Computed values

crystal	space group	case	theory	remark	result	measured
amorphous silicon-nitrogen-oxygen (40 at.% Si, 40 at.% N and 20 at.% O)	-	-	r2SCAN meta-GGA	a learned potential made the glass	static dielectric constant 6.31; electronic dielectric constant 3.33	-
monoclinic Ce1 I2 Te2	C2/m	-	r2SCAN+rVV10	the magnetic order is undecided	largest atomic moment 0.68 μB; magnetisation 0.00 T	-
orthorhombic Co6 Cu1 Ni5	Immm	-	MACE-MPA-0 (machine-learned potential)	-	volume 11.0 Å³ per atom	-
Ba2InO3Br	P4/nmm	holes	HSE06 + SOC	-	highest power factor over relaxation time (300 K) 7.3 ×10¹⁰ W/(m K² s); highest power factor over relaxation time (600 K) 14 ×10¹⁰ W/(m K² s); highest power factor over relaxation time (900 K) 20 ×10¹⁰ W/(m K² s)	-
a-Ge–As–Se (25 at.% Ge, 14 at.% As and 61 at.% Se)	-	-	r2SCAN with HSE06's shift	a learned potential made the glass	refractive index at 1550 nm 2.646	-
CoSb3(110) [Im-3] with a Rh(110) [Fm-3m] overlayer	-	-	r2SCAN+rVV10	this method failed a lab check: work of separation	work of separation 3.88 J/m²	-
monoclinic C1 Ca2 Fe2 Ge2	C2/m	(001) slab, terminated by CaGe over Fe	r2SCAN meta-GGA	-	tensile surface stress averaged over directions 0.6 N/m	-
CsCl-type lithium auride	-	-	r2SCAN meta-GGA	-	states at the Fermi level per eV per atom of its element (Au 5d) 0.043	-
cubic Au1 C1 Ni3	Pm-3m	-	r2SCAN meta-GGA	-	absorption of a small sphere in water (400 to 700 nm) 21 μm²/μm³; absorption of a small sphere in water (700 to 1350 nm) 5.7 μm²/μm³	-
tetragonal As2 La1 Ni1	P4/nmm	-	r2SCAN meta-GGA	-	quadrupole coupling size (Ni) 7.88 MHz; highest NQR line (Ni) 3.94 MHz	-
SbSiSe3	R-3	(10-17) surface, ending in Se over Se (out of SiSe), Si (out of SiSe), SbSe and Se	r2SCAN+rVV10	-	tensile surface stress averaged over directions 0.3 N/m	-
hexagonal MoN2 (molybdenum dinitride)	P-6m2	-	HSE06 hybrid DFT	-	theoretical least direct gap 1.76 eV; theoretical band gap with spin-orbit coupling 1.17 eV	-
triclinic As23 Be1 Mg11 Sb1 Si12	P1	(12-2) slab	r2SCAN meta-GGA	-	surface energy 0.72 J/m²	-
orthorhombic Bi1 Cr1 Nb1 O6	Cmm2	-	r2SCAN+U	-	sizes of spin moments (with spin-orbit coupling, Cr) 2.40 μB	-
tetragonal Cr1 Cu1 Ga2 Ir2 Zr2	P-4m2	-	DFT (PBEsol)	-	density 11.25 g/cm³; mean distance to the nearest neighbour 2.696 Å; lattice constant a 4.412 Å; lattice constant c 6.232 Å; mean distance from the Zr site to its 8 nearest neighbours 2.701 Å	-
tetragonal Mo1 Nb3 W4	I4/mmm	ordered I4/mmm structure with 42% unlike-atom pairs	PET-OMat-S (machine-learned potential)	-	volume 16.8 Å³ per atom	-
Ama2 Sr2GeSe4(100) on P42/nmc HfO2(001)	-	-	r2SCAN+rVV10 with HSE06 band edges	-	valence offset (film less substrate) 2.55 eV; conduction offset (film less substrate) -1.13 eV	-
monoclinic C14H12Cl2Cu2N6	C2/c	-	r2SCAN+rVV10	-	electron mass (at 14° from c) 2.4 m_e; electron mass (at 14° from the normal to the bc plane) 3.5 m_e	-
trigonal Al3 Fe2	P-3m1	-	PBEsol+SOC	-	density of states within about 0.4 eV of the Fermi level 0.717 states/eV per atom; largest spin moment on one atom 1.781 μB; largest orbital moment on one atom, in size 0.078 μB	-
BaSnO3(100) [Pm-3m] with a Ba2PbO4(001) [I4/mmm] overlayer	-	-	r2SCAN+rVV10	-	work of separation 2.92 J/m²; shortest distance across 2.05 Å; interface dipole -2.06 eV	-
trigonal SrZnO2 (strontium zinc oxide)	P3121	-	HISS	-	volume 15.0 Å³ per atom	SrZnO2 (Pnma): volume = 13.90 Å³/atom (diffraction)
MgB4	Pnma	holes	HSE06 + SOC	-	Seebeck coefficient at 600 K (doping 1e+18 per cm³) 440 μV/K; Seebeck coefficient at 600 K (doping 1e+19 per cm³) 252 μV/K; Seebeck coefficient at 600 K (doping 1e+20 per cm³) 92 μV/K	-
rock-salt CaO	Fm-3m	-1% biaxial strain in the (110) plane	rigid-ion Morse (force field)	-	volume 13.4 Å³ per atom	unstrained CaO (Fm-3m): volume = 13.97 Å³/atom (293 K, diffraction)
film of AlAs(110) [F-43m] on CuInSe2(110) [I-42d]	-	-	r2SCAN+rVV10 with HSE06 band edges	this method missed its lab check	conduction offset (film less substrate) 0.95 eV	-
rhombohedral Co1 Ni1 O2	R-3m	-	DFT-LDA	without LO-TO splitting	highest zone-center phonon frequency 754 cm⁻¹	-
tetragonal Ca2 Sr1 Zn2	P4/mbm	-	r2SCAN meta-GGA	-	shear modulus 13.1 GPa; Young's modulus 33.9 GPa; Poisson ratio 0.29; density 3.25 g/cm³; hydrostatic bulk modulus 26.9 GPa; universal anisotropy index 1.5	-
hexagonal In1 Zn1	P63/mmc	-	r2SCAN meta-GGA	-	field gradient Vzz (Zn) -2.89 ×10²¹ V/m²; field gradient's asymmetry (Zn) 0.00; quadrupole coupling size (Zn) 8.52 MHz; highest NQR line (Zn) 2.56 MHz; field gradient Vzz (In) 4.72 ×10²¹ V/m²; field gradient's asymmetry (In) 0.00	-
Zr6Sb2As	Amm2	-	r2SCAN meta-GGA	-	volume 21.8 Å³ per atom	-
rhombohedral Al1 S1 Si1	R-3m	-	r2SCAN+rVV10	-	free path beyond which half of the heat is carried at 300 K by the Boltzmann equation in r2SCAN 80.7 nm; share of the heat-carrying phonons' scattering that is by four-phonon collisions at 300 K by the Boltzmann equation in r2SCAN 6.9 %	-
PrNi	Cmcm	(010) surface	r2SCAN meta-GGA	on (010), nearest to Ni and Pr	barrier to splitting adsorbed NH3 in r2SCAN 0.65 eV; energy of NH3's fragments side by side in r2SCAN -1.77 eV; transition-state energy for splitting NH3 in r2SCAN -0.01 eV	-
trigonal C3 Ta2 Ti1	P-3m1	neutral Ta antisite on the Ti site, 48 atoms per supercell	r2SCAN meta-GGA	-	density of states within about 0.4 eV of the Fermi level 0.302 states/eV per atom	-
Sc4TiAs5	I4/m	-	r2SCAN meta-GGA	-	states at the Fermi level 0.28 per eV per atom	-